First-principles data

When enargite (Cu<sub>3</sub>AsS<sub>4</sub>) (under biaxial strain of -0.5% in the (100) plane) is calculated with r2SCAN meta-GGA, the atomic volume is 18 Å3/atom. Experimentally, unstrained Cu3AsS4 (Pmn21) has a volume of 18.27 Å³/atom (diffraction).
We ran DFT (PBEsol) on Ag<sub>3</sub>Cd (C2/m) and found that its atomic volume is 17 Å3/atom.
When RuFeTa<sub>6</sub> (C2/m) (2:2 superlattice) is calculated with r2SCAN meta-GGA, the atomic volume is 16 Å3/atom.
We ran r2SCAN meta-GGA on FrNbAs<sub>2</sub>O<sub>8</sub> (C2/m) and found that its atomic volume is 18 Å3/atom.
We ran r2SCAN meta-GGA on MgZn3Se3Te (Imm2) and found that its atomic volume is 25 Å3/atom.
We ran r2SCAN+rVV10 on tetragonal AsBrZn2 (No. 122) and found that its atomic volume is 24 Å3/atom.
We ran DFT (PBEsol) on SnCdPb<sub>2</sub>Te<sub>4</sub> (Imma) (Imma ordered phase, 62% dissimilar pairs) and found that its atomic volume is 31 Å3/atom.
We ran WC on ScMgNO (P4/mmm) and found that its atomic volume is 11 Å3/atom.
We ran vdW-DF3-opt1 on Na2LiP (P63/mmc) and found that its atomic volume is 20 Å3/atom.
When ZnAg<sub>2</sub>Zr<sub>2</sub>F<sub>14</sub> (C2/m) is calculated with r2SCAN meta-GGA, the atomic volume is 14 Å3/atom.
We ran r2SCAN+rVV10 on NpHg<sub>2</sub>Cs<sub>2</sub>Se<sub>5</sub> (P2/c) and found that its atomic volume is 33 Å3/atom.
When Ca<sub>2</sub>Sb<sub>2</sub>O<sub>7</sub> (Fd-3m) is calculated with r2SCAN meta-GGA, the atomic volume is 13 Å3/atom. Experiment gives Ca2Sb2O7 (Fd-3m) a volume of 12.27 Å³/atom (diffraction).